Rhenium has an ionization energy of 756 kJ/mol. The ionization energy of osmium is 814 kJ/mol. The ionization energy of the iridium atom is 865 kJ/mol. The ionization energy of platinum is 864 kJ/mol.